Values from experiment

| composition | cell volume [Å³], lab-measured |
|---|---|
| Ca2LiCoN2 (P42/mnm, 12 atoms per cell, single crystal, 293 K, single-crystal X-ray diffraction) | 188 |
| Na2LuC2O6F (C2/c, 96 atoms per cell, 293 K, diffraction) | 1200 |
| LiNbO3 (trigonal, R3c, hexagonal axes, Z = 6, 298 K) | 318 |
| Co(NH3)6Co(CN)6 (J6_1 type, R-3, hexagonal axes, Z = 3) | 1120 |
| Mo (Im-3m, 2 atoms per cell, powder, 309 K, X-ray diffraction) | 31 |
| Na2BeF4 (P21/c, 28 atoms per cell, diffraction) | 350 |
| Y2Co17 (Th2Ni17 type, P63/mmc, Z = 2) | 490 |
| Ta2Tl4Se11 (P-1, 34 atoms per cell, diffraction) | 955 |